First-principles data

GdPtSi (space group #109) was studied in DFT (r2SCAN), where its calculated VBM–CBM gap equals 0.00 eV.
Within HISS, BaTeS3 (space group #62) is found to have a calculated VBM–CBM gap of 3.12 eV.
Within hybrid DFT (HSE06), CaYAgTe3 (space group #63) is found to have a calculated VBM–CBM gap of 1.33 eV.
CuCmS2 (space group #14) was studied in hybrid DFT (HSE06), where its calculated VBM–CBM gap equals 2.19 eV.
Within r2SCAN+rVV10, HgSnAs2 (space group #122) is found to have a calculated VBM–CBM gap of 0.00 eV.
Na2SrGeS4 (space group #161) (structure from r2SCAN relaxation) was studied in hybrid DFT (HSE06), where its calculated VBM–CBM gap equals 3.82 eV. Experiment gives it a band gap of 3.8 eV (powder, optical absorption edge).
LaPtGe2Si (space group #107) was studied in r2SCAN+SOC, where its calculated VBM–CBM gap equals 0.00 eV.
Within hybrid DFT (HSE06), CaAg(SO4)2 (space group #2) is found to have a calculated VBM–CBM gap of 2.13 eV.
In3AlS6 (space group #8) was studied in HSE06+D3(BJ), where its calculated VBM–CBM gap equals 1.46 eV.
Within DD-RSH-CAM, Al2Ti2O7 (space group #15) is found to have a calculated VBM–CBM gap of 7.05 eV.
Within r2SCAN+rVV10, ZnB2C8N8 (space group P-3m1) is found to have a calculated VBM–CBM gap of 5.86 eV.
α-PbO2-type germanium dioxide (space group #60) was studied in DD-r2SCANH, where its calculated VBM–CBM gap equals 5.26 eV. Experiment gives GeO2 (amorphous) an optical gap of 5.6 eV (absorption edge, fused glass).
Within hybrid DFT (HSE06), Rb2K4CdP2Te (space group #166) is found to have a calculated VBM–CBM gap of 1.63 eV.
anti-CdI2-type Ti2O (space group P-3m1) was studied in r2SCAN+SOC, where its calculated VBM–CBM gap equals 0.00 eV.
Mn3Sn(PO4)6 (space group #1) was studied in hybrid DFT (HSE06), where its calculated VBM–CBM gap equals 0.77 eV.
Sr5TaN5 (space group Pbcm) was studied in hybrid DFT (HSE06), where its calculated VBM–CBM gap equals 2.07 eV.